{"formula": "brown phase BaNd2CuO5", "case": "at 600 K", "xc": "r2SCAN meta-GGA", "κ_lat [W/(m K)]": 2.1, "monoisotopic lattice thermal conductivity [W/(m K)]": 2.1, "κ_lat (grain size 100 nm) [W/(m K)]": 1.9, "thermal diffusivity of the lattice [mm²/s]": 0.77, "volumetric specific heat at constant volume [MJ/(m³ K)]": 2.71, "heat-capacity-weighted relative anharmonic linewidth (% of phonon frequency)": 5.9}
{"formula": "Zr3Cu4Sn4 intermetallic", "sg": "I-42m", "xc": "r2SCAN meta-GGA", "N(EF) with SOC [per eV per atom]": 0.03}
{"formula": "junction between GaAs and InxAl1−xP (x = 0.4375) grown on GaAs(001)", "xc": "HSE06 with spin–orbit coupling", "hole barrier from the first layer into the second layer [eV]": 0.803, "computed energy gap of the first layer [eV]": 1.304, "computed energy gap of the second layer [eV]": 2.177}
{"formula": "In2PBi", "sg": "R3m", "case": "on the lattice of In2PSb", "xc": "N12", "minimum optical phonon frequency ω_min at the Γ point (imaginary modes negative) [cm-1]": 12.14}
{"formula": "Mg3CuSi2 (magnesium copper silicide)", "sg": "Pnma", "xc": "r2SCAN meta-GGA", "spectral width of the hyperbolic regime [eV]": 0.00, "absorptive part ε2 of the interband dielectric function averaged from 800 to 2500 nm": 34}
{"formula": "Al0.5Ga0.5As/In0.25Ga0.75P on Al0.5Ga0.5As(001)", "xc": "HSE06 with spin–orbit coupling", "electron barrier from the first layer into the second layer [eV]": -0.138, "hole barrier from the first layer into the second layer [eV]": 0.079, "computed energy gap of the first layer [eV]": 1.955, "computed energy gap of the second layer [eV]": 1.896}
{"formula": "ScVO3 (scandium vanadium oxide)", "sg": "R-3", "case": "(11-20) surface plane, 10.3 Å film", "xc": "DFT (PBEsol)", "WF [eV]": 3.7}
{"formula": "La2Pd6AlB (lanthanum palladium aluminum boride)", "sg": "R-3m", "xc": "r2SCAN meta-GGA", "absorptive part ε2 of the interband dielectric function averaged from 800 to 2500 nm": 36}
{"formula": "Rb2Y2TeSe3", "sg": "P3m1", "xc": "r2SCAN+rVV10", "principal component of the electric field gradient at the tellurium site [×10²¹ V/m²]": 3.24, "quadrupole asymmetry parameter for tellurium": 0.00}
{"formula": "Pd6AgAu2", "sg": "C2/m", "xc": "r2SCAN meta-GGA", "L*": 83, "CIELAB a*": 0.00, "color parameter b*": 5, "metric chroma C*ab": 5}
{"formula": "Be2MnF6 (beryllium manganese fluoride)", "sg": "C2/c", "xc": "r2SCAN+U", "number of electrons in occupied 3d states per Mn atom": 5.1, "DOS-weighted average of E − E_VBM over occupied Mn 3d states [eV]": -1.60, "number of electrons in occupied 2p states per F atom": 5.6, "DOS-weighted average of E − E_VBM over occupied F 2p states [eV]": -4.45}
{"formula": "ordered In0.5Al0.5Bi", "sg": "P-4m2", "xc": "r2SCAN+rVV10", "atomic volume [Å^3/atom]": 35}
{"formula": "Ti2AlN(0001) [P63/mmc] on top of TbTe(100) [Fm-3m]", "xc": "r2SCAN+rVV10", "work of separation [J/m^2]": 2.29, "minimum distance across the interface d_min [angstrom]": 2.71, "contact potential difference Φ(film) − Φ(substrate) [eV]": 1.62}
{"formula": "SrAg6F8", "sg": "R-3", "xc": "r2SCAN meta-GGA", "remark": "without LO-TO splitting", "highest phonon wavenumber at q = 0 (without LO–TO splitting) [cm-1]": 366}
{"formula": "ZrNbSiC", "sg": "P-6m2", "xc": "PET-MAD-S 1.6 (machine-learned potential)", "bulk elastic modulus [GPa]": 177}
{"formula": "polar orthorhombic hafnium(IV) oxide", "case": "interstitial Al diffusion, q = +1", "xc": "CCSD(T) embedded in RPA+", "remark": "The region's orbitals weren't clearly set apart from the rest in both structures, so the two regions may not be alike; this method missed its lab check", "migration barrier along [0 0 1] [eV]": 2.13}
{"formula": "Cu3Co3Te2O12", "sg": "I213", "xc": "r2SCAN+U", "electron effective mass for density of states calculations [m₀]": 8.6, "effective conduction band density of states (300 K) [cm^-3]": 6.3e+20, "ΔE to next CB (same spin) [eV]": 0.00, "exchange splitting between the conduction band minima of the two spin channels [eV]": 0.61, "mh* [m₀]": 8.4, "m*_DOS,h [m₀]": 7.6}
{"formula": "MgPd4Sn5 intermetallic", "sg": "C2/m", "xc": "r2SCAN meta-GGA", "ε2 at 0.5 eV excluding the intraband (Drude) term": 83, "ε2 at 0.75 eV excluding the intraband (Drude) term": 54, "ε2 at 1 eV excluding the intraband (Drude) term": 43, "ε2 at 1.25 eV excluding the intraband (Drude) term": 34, "ε2 at 1.5 eV excluding the intraband (Drude) term": 29, "ε2 at 2 eV excluding the intraband (Drude) term": 22}
{"formula": "ZnNiScO4 (zinc nickel scandium oxide)", "sg": "C2/c", "xc": "r2SCAN+U", "electron effective mass for density of states calculations [m₀]": 2.3, "effective conduction band density of states (300 K) [cm^-3]": 9e+19, "ΔE to next CB (same spin) [eV]": 1.51, "mh* [m₀]": 1.9, "m*_DOS,h [m₀]": 2.6, "effective density of states for holes at T = 300 K [cm^-3]": 1e+20}
{"formula": "Mg2ZrPb intermetallic", "sg": "P4/mmm", "xc": "rev-vdW-DF2", "computed band gap Eg [eV]": 0.0}
{"formula": "CuMnO2 (copper manganese oxide)", "sg": "P-1", "case": "+1% uniaxial strain along [100]", "expt.": "unstrained CuMnO2 (triclinic low-temperature crednerite (C-1 setting), P-1): ordered moment 3.03 μB (for Mn, 4 K, neutron powder diffraction)", "xc": "MS2", "largest local magnetic moment (spin contribution) [μ_B]": 3.594}
{"formula": "MgWN2 (magnesium tungsten nitride)", "sg": "R3m", "xc": "HSE06 hybrid DFT", "ΔEf [eV/atom]": -0.9}
{"formula": "chalcostibite CuSbS2", "sg": "Pnma", "case": "-1.6% biaxial strain in the (001) plane", "xc": "HSE06 hybrid DFT", "minimum optical phonon frequency ω_min at the Γ point (imaginary modes negative) [cm-1]": 33.28}
{"formula": "Mn2Si (manganese silicide)", "sg": "P-62m", "xc": "r2SCAN meta-GGA", "net spin moment [μ_B/atom]": 2.0}